First-principles data

crystal; symmetry; case; theory; remark; result; experimental value
SrGaSbO; P63mc; -; DFT-r2SCAN; signs depend on the cell's orientation; "SHG coefficient d31 -6.47 pm/V; SHG coefficient d33 -5.57 pm/V"; -
sodium peroxide; C2/m, #12; -; DFT-r2SCAN; -; "average high-frequency dielectric constant 2.317; long-wavelength refractive index n∞ averaged over polarisation directions 1.522"; -
Pb4Hg2Se5Te; P-3m1; -; DFT-PBEsol; -; V/N 27.2 Å³ per atom; -
AgI(110)/CuInS2(110) heterojunction, fit 2; -; -; r2SCAN+rVV10 with HSE06 band edges; -; "Ev(film) - Ev(substrate) -0.396 eV; Ec(film) - Ec(substrate) 0.691 eV"; -
RbBi4Se7; C2/m, #12; -; r2SCAN+rVV10; -; magnetic moment per atom 0.00 μB/atom; -
La2Zr2O5Te2; I4/mmm; (101) surface, 8.1 Å film; DFT-PBEsol; -; surface energy per unit area 0.74 J/m^2; -
HfTa5C6; P4/mmm, #123; point defect V_C× (site 4 of 4), 48 atoms per supercell; BEEF-vdW; -; mean density of states in a window of roughly ±0.4 eV centred on EF 0.311 states/eV per atom; -
CaAgP3O9; P-1; -; DFT-r2SCAN; -; "energy above the convex hull 0.0 meV per atom; cohesive energy (E_coh) 5.27 eV/atom; density 3.59 g/cc"; -
Cu2BeSnS4; I-4, #82; -; r2SCAN+rVV10; -; "density 4.38 g/cc; energy relative to the most stable decomposition products 15 meV per atom; cohesive energy (E_coh) 4.12 eV/atom"; -
α-cristobalite-structured SiO2(001) with a Pd(111) overlayer; -; -; r2SCAN+rVV10 with HSE06 band edges; -; Schottky barrier height for electrons 3.84 eV; Pd on SiO2 (amorphous): Schottky barrier for electrons 4.2 eV (film)
PbCuF4; I4/mcm; -; DFT-r2SCAN; -; "conduction-band effective mass parallel to the ab plane 6.9 m0; electron effective mass along c 3.3 m0"; -
NaAgInF6; P42nm; -; DFT-HSE06; -; calculated direct band gap 2.50 eV; -
CoSnTeO6; P-31c, #163; for T = 600 K; r2SCAN+U; -; "100 × F_cubic/F_harmonic at classical thermal displacements 17; 4ph percentage of the scattering rate of heat-carrying modes 10; percentage of κ_lat carried by phonon coherences 10"; -
double perovskite Sr2FeIrO6; P2_1/c, #14; -; r2SCAN+U; -; "relative change in magnetic moment per unit volumetric strain, (dM/M)/(dV/V) 0.02; B 175 GPa"; -
ZnBeTe2; Cm, #8; -; r2SCAN+rVV10; -; C46 7.6 GPa; -
CoNi14Pd; Amm2, #38; -; DFT-r2SCAN; -; "principal component of the electric field gradient at the cobalt site -0.94 ×10²¹ V/m²; EFG asymmetry (Co) 0.59; absolute value of the nuclear quadrupole coupling constant of cobalt 9.53 MHz; highest pure quadrupole resonance frequency of cobalt 1.97 MHz; principal component of the electric field gradient at the palladium site 0.53 ×10²¹ V/m²; EFG asymmetry (Pd) 0.76"; -
rock-salt ZrN; Fm-3m; +2.25% shear strain between [001] and [110]; DFT-HSE06; -; calculated band gap 0.00 eV; unstrained ZrN (Fm-3m): band gap 0 eV (a metal, no gap)
ZnNi9O10; P-1, #2; for T = 600 K; r2SCAN+U; -; "lattice thermal conductivity κL of an individual 100 nm crystallite along the a axis 7.0 W/mK; lattice thermal conductivity κL of an individual 100 nm crystallite along the b axis 6.7 W/mK; c-axis κph within one 100 nm crystallite 6.6 W/mK"; -
silver tetracyanoborate; P-43m, #215; point defect Ni_N, site fraction 1/16; PBEsol+SOC; -; "net spin magnetization integrated over the cell 1.002 μB; maximum spin magnetic moment on a single atom 0.306 μB; largest single-atom μ_orb (magnitude) 0.301 μB"; -
K4HClBr2; P2/m, #10; point defect Cu_i×, 32 atoms per supercell; AM05; -; calculated E_LUMO − E_HOMO 0.986 eV; -
lithium ditungstate; P-1, #2; -; DFT-r2SCAN; -; "ν of the strongest IR band 627 cm^-1; intensity of the strongest IR band 1512 km/mol; sum of IR intensities 8434 km/mol; highest polar longitudinal optical phonon frequency 1000 cm^-1"; -
Ca2SnGe2; P4/mbm, #127; -; DFT-r2SCAN; metallic, and in good metals electrons carry most of the heat; "electronic thermal conductivity κe at room temperature estimated using the Wiedemann-Franz law 19 W/mK; Pugh ratio (K/G) 1.75; longitudinal sound velocity 4.33 km s⁻¹; transverse sound velocity 2.46 km s⁻¹; mean sound speed 2.74 km s⁻¹; θD 280 K; glass limit of κ_lat 0.61 W/mK"; -
amorphous Nb2O5; -; point defect Ag_i, mean across sites; DFT-r2SCAN; "the same calculation in HSE06 failed its lab check; a learned potential made the glass"; "(2+/3+) CTL above the VBM 0.80 eV; (+/2+) CTL above the VBM 0.62 eV; (0/+) CTL above the VBM 3.13 eV; (+/3+) CTL above the VBM 0.71 eV"; -
La2CoTi3O10; I-4m2, #119; -; r2SCAN+U; -; bulk elastic modulus 153 GPa; -